We ran r²SCAN+rVV10 on CsAmTe2 (R-3m) and found that its E above hull is 12 meV per atom, its cohesive energy per atom is 3.54 eV/atom, its DOS(EF) is 0.76 per eV per atom, its bare Sommerfeld coefficient is 7.20 mJ/(mol K²), its crystallographic density Dx is 6.41 g cm⁻³ and its ΔHf (incl. SOC) is -1.457 eV/atom.

When SrCaInSn (F4̄3m) is calculated with r2SCAN meta-GGA, the E above hull is 126 meV per atom, the cohesive energy per atom is 2.98 eV/atom, the DOS(EF) is 0.59 per eV per atom, the bare Sommerfeld coefficient is 5.56 mJ/(mol K²), the crystallographic density Dx is 4.87 g cm⁻³ and the ΔHf (incl. SOC) is -0.602 eV/atom.

We ran r2SCAN meta-GGA on Sc₄CuZn₂Ga (R3̄m) and found that its E above hull is 11 meV per atom, its cohesive energy per atom is 3.67 eV/atom, its DOS(EF) is 0.66 per eV per atom, its bare Sommerfeld coefficient is 12.40 mJ/(mol K²) and its crystallographic density Dx is 5.08 g cm⁻³.

We ran r2SCAN meta-GGA on Y₂Mg₇ (R3̄m) and found that its E above hull is 50 meV per atom, its cohesive energy per atom is 2.29 eV/atom, its DOS(EF) is 0.67 per eV per atom, its bare Sommerfeld coefficient is 14.31 mJ/(mol K²) and its crystallographic density Dx is 2.53 g cm⁻³.

We ran r2SCAN meta-GGA on Y2Sc2O (P4/mmm) and found that its E above hull is 82 meV per atom, its cohesive energy per atom is 5.04 eV/atom, its DOS(EF) is 1.04 per eV per atom, its bare Sommerfeld coefficient is 12.25 mJ/(mol K²) and its crystallographic density Dx is 4.31 g cm⁻³.

We ran r2SCAN meta-GGA on C15 TiCo2 (Fd-3m) and found that its E above hull is 48 meV per atom, its cohesive energy per atom is 4.94 eV/atom, its DOS(EF) is 0.72 per eV per atom, its bare Sommerfeld coefficient is 5.07 mJ/(mol K²) and its crystallographic density Dx is 7.36 g cm⁻³.

When Y₂Ir₃Cu (R3̄m) is calculated with r2SCAN meta-GGA, the E above hull is 18 meV per atom, the cohesive energy per atom is 6.30 eV/atom, the DOS(EF) is 0.70 per eV per atom, the bare Sommerfeld coefficient is 9.96 mJ/(mol K²), the crystallographic density Dx is 13.04 g cm⁻³ and the ΔHf (incl. SOC) is -0.724 eV/atom.

When Ta₃As (C2/c) is calculated with r2SCAN meta-GGA, the E above hull is 11 meV per atom, the cohesive energy per atom is 7.08 eV/atom, the DOS(EF) is 0.51 per eV per atom, the bare Sommerfeld coefficient is 4.84 mJ/(mol K²), the crystallographic density Dx is 14.98 g cm⁻³ and the ΔHf (incl. SOC) is -0.408 eV/atom.

When HfNbSnC (P3̄m1) is calculated with r2SCAN meta-GGA, the E above hull is 3 meV per atom, the cohesive energy per atom is 6.58 eV/atom, the DOS(EF) is 0.31 per eV per atom, the bare Sommerfeld coefficient is 2.96 mJ/(mol K²), the crystallographic density Dx is 10.06 g cm⁻³ and the ΔHf (incl. SOC) is -0.663 eV/atom.

When SrAg₂Ga (Pnma) is calculated with r2SCAN meta-GGA, the E above hull is 49 meV per atom, the cohesive energy per atom is 2.90 eV/atom, the DOS(EF) is 0.32 per eV per atom, the bare Sommerfeld coefficient is 3.04 mJ/(mol K²) and the crystallographic density Dx is 6.85 g cm⁻³.

We ran r2SCAN meta-GGA on YRhGe (Cmcm) and found that its E above hull is 32 meV per atom, its cohesive energy per atom is 5.50 eV/atom, its DOS(EF) is 0.36 per eV per atom, its bare Sommerfeld coefficient is 2.58 mJ/(mol K²) and its crystallographic density Dx is 7.82 g cm⁻³.

When Ho₃Cu₄Sn₄ (C2/m) is calculated with r2SCAN meta-GGA (remark: 4f levels left out), the E above hull is 9 meV per atom, the DOS(EF) is 0.20 per eV per atom, the bare Sommerfeld coefficient is 5.3 mJ/(mol K²), the crystallographic density Dx is 9.13 g cm⁻³ and the ΔHf (incl. SOC) is -0.555 eV/atom.

When CoRh₆Pt (C2/m) is calculated with r2SCAN meta-GGA, the E above hull is 35 meV per atom, the cohesive energy per atom is 5.38 eV/atom, the DOS(EF) is 1.23 per eV per atom, the bare Sommerfeld coefficient is 23.12 mJ/(mol K²), the crystallographic density Dx is 13.23 g cm⁻³ and the ΔHf (incl. SOC) is -0.001 eV/atom.

When TbRu₂Si₂ (I4/mmm) is calculated with r2SCAN meta-GGA, the E above hull is 0.0 meV per atom, the DOS(EF) is 0.42 per eV per atom, the bare Sommerfeld coefficient is 4.90 mJ/(mol K²) and the crystallographic density Dx is 8.36 g cm⁻³.

When La₅Se₄S (I4/mmm) is calculated with r²SCAN+rVV10, the E above hull is 9 meV per atom, the cohesive energy per atom is 5.81 eV/atom, the DOS(EF) is 0.58 per eV per atom, the bare Sommerfeld coefficient is 13.6 mJ/(mol K²) and the crystallographic density Dx is 6.29 g cm⁻³.

We ran r2SCAN meta-GGA on Hf₃RhCu₂ (Cmmm) and found that its E above hull is 56 meV per atom, its cohesive energy per atom is 5.76 eV/atom, its DOS(EF) is 0.82 per eV per atom, its bare Sommerfeld coefficient is 11.64 mJ/(mol K²), its crystallographic density Dx is 12.56 g cm⁻³ and its ΔHf (incl. SOC) is -0.383 eV/atom.

When Zr₃Ag (Imm2) is calculated with r2SCAN meta-GGA, the E above hull is 89 meV per atom, the cohesive energy per atom is 4.97 eV/atom, the DOS(EF) is 1.04 per eV per atom, the bare Sommerfeld coefficient is 9.80 mJ/(mol K²) and the crystallographic density Dx is 7.32 g cm⁻³.

When Sc₂Zr₃TaN₆ (C2/m) is calculated with r2SCAN meta-GGA, the E above hull is 62 meV per atom, the cohesive energy per atom is 7.06 eV/atom, the DOS(EF) is 0.26 per eV per atom, the bare Sommerfeld coefficient is 7.4 mJ/(mol K²), the crystallographic density Dx is 7.57 g cm⁻³ and the ΔHf (incl. SOC) is -1.911 eV/atom.

We ran r2SCAN meta-GGA on Sc₆Ir₅Pt (Cmmm) and found that its E above hull is 15 meV per atom, its cohesive energy per atom is 6.60 eV/atom, its DOS(EF) is 0.35 per eV per atom, its bare Sommerfeld coefficient is 9.8 mJ/(mol K²), its crystallographic density Dx is 11.77 g cm⁻³ and its ΔHf (incl. SOC) is -1.119 eV/atom.

When MnNi₄Rh (C2/m) is calculated with r2SCAN meta-GGA, the E above hull is 45 meV per atom, the cohesive energy per atom is 4.64 eV/atom, the DOS(EF) is 0.73 per eV per atom, the bare Sommerfeld coefficient is 10.32 mJ/(mol K²) and the crystallographic density Dx is 9.29 g cm⁻³.

When Ca₂Ag₂Al (C2/m) is calculated with r2SCAN meta-GGA, the E above hull is 39 meV per atom, the cohesive energy per atom is 3.00 eV/atom, the DOS(EF) is 0.62 per eV per atom, the bare Sommerfeld coefficient is 7.30 mJ/(mol K²) and the crystallographic density Dx is 4.37 g cm⁻³.

When Hf₃Zr₇Ga₃Sb₃ (P6̄2m) is calculated with r2SCAN meta-GGA, the E above hull is 64 meV per atom, the cohesive energy per atom is 5.36 eV/atom, the DOS(EF) is 0.47 per eV per atom, the bare Sommerfeld coefficient is 17.8 mJ/(mol K²), the crystallographic density Dx is 8.60 g cm⁻³ and the ΔHf (incl. SOC) is -0.665 eV/atom.

When Mg2Pd4Cu2B (I4/mmm) is calculated with r2SCAN meta-GGA, the E above hull is 13 meV per atom, the cohesive energy per atom is 4.20 eV/atom, the DOS(EF) is 0.32 per eV per atom, the bare Sommerfeld coefficient is 6.66 mJ/(mol K²) and the crystallographic density Dx is 8.20 g cm⁻³.

When NdPd₂Si (Pnma) is calculated with r2SCAN meta-GGA, the E above hull is 0.0 meV per atom, the DOS(EF) is 0.41 per eV per atom, the bare Sommerfeld coefficient is 3.84 mJ/(mol K²) and the crystallographic density Dx is 8.64 g cm⁻³.

We ran r2SCAN meta-GGA on Ta2RuRh (I4/mmm) and found that its E above hull is 85 meV per atom, its cohesive energy per atom is 7.30 eV/atom, its DOS(EF) is 1.02 per eV per atom, its bare Sommerfeld coefficient is 9.64 mJ/(mol K²), its crystallographic density Dx is 14.95 g cm⁻³ and its ΔHf (incl. SOC) is -0.398 eV/atom.

We ran r2SCAN meta-GGA on Mg₄Pd₃ (R3̄) and found that its E above hull is 19 meV per atom, its cohesive energy per atom is 3.35 eV/atom, its DOS(EF) is 0.31 per eV per atom, its bare Sommerfeld coefficient is 5.11 mJ/(mol K²) and its crystallographic density Dx is 6.04 g cm⁻³.

We ran r2SCAN meta-GGA on Th₂Al (I4/mcm) and found that its E above hull is 0.0 meV per atom, its cohesive energy per atom is 5.41 eV/atom, its DOS(EF) is 0.95 per eV per atom, its bare Sommerfeld coefficient is 6.69 mJ/(mol K²), its crystallographic density Dx is 9.63 g cm⁻³ and its ΔHf (incl. SOC) is -0.273 eV/atom. Experiment gives Th2Al (I4/mcm) a density of 9.67 g/cm³ (given as specific gravity).

We ran r2SCAN meta-GGA on Hf3Zr3FeAl2 (P-62m) and found that its E above hull is 65 meV per atom, its cohesive energy per atom is 5.58 eV/atom, its DOS(EF) is 0.95 per eV per atom, its bare Sommerfeld coefficient is 20.16 mJ/(mol K²), its crystallographic density Dx is 8.55 g cm⁻³ and its ΔHf (incl. SOC) is -0.248 eV/atom.

When BaPd₂As₂ (I4/mmm) is calculated with r2SCAN meta-GGA, the E above hull is 0.0 meV per atom, the cohesive energy per atom is 4.05 eV/atom, the DOS(EF) is 0.40 per eV per atom, the bare Sommerfeld coefficient is 4.65 mJ/(mol K²) and the crystallographic density Dx is 7.82 g cm⁻³. As measured, BaPd2As2 (P4/mmm) has a Sommerfeld coefficient of 4.79 mJ/(mol K²) (from 0.45 to 5 K, from the heat capacity, on a single crystal).

We ran r2SCAN meta-GGA on UB2 (P6/mmm) and found that its E above hull is 0.0 meV per atom, its cohesive energy per atom is 6.55 eV/atom, its DOS(EF) is 0.66 per eV per atom, its bare Sommerfeld coefficient is 4.65 mJ/(mol K²), its crystallographic density Dx is 12.9 g cm⁻³ and its ΔHf (incl. SOC) is -0.626 eV/atom. As measured, it has a cohesive energy of 430.3 kcal/mol (derived from the formation enthalpy), a Sommerfeld coefficient of 9.39 mJ/(mol K²), a density of 12.71 g/cm³ (AlB2 type, theoretical (X-ray) density) and a formation enthalpy of -164.43 kJ/mol (298 K).

We ran r2SCAN meta-GGA on YZnGa₂Al (I4̄m2) and found that its E above hull is 16 meV per atom, its cohesive energy per atom is 3.45 eV/atom, its DOS(EF) is 0.41 per eV per atom, its bare Sommerfeld coefficient is 4.80 mJ/(mol K²) and its crystallographic density Dx is 5.80 g cm⁻³.

When Mg₈Ag₂Al (Imm2) is calculated with r2SCAN meta-GGA, the E above hull is 44 meV per atom, the cohesive energy per atom is 2.15 eV/atom, the DOS(EF) is 0.31 per eV per atom, the bare Sommerfeld coefficient is 8.0 mJ/(mol K²) and the crystallographic density Dx is 3.21 g cm⁻³.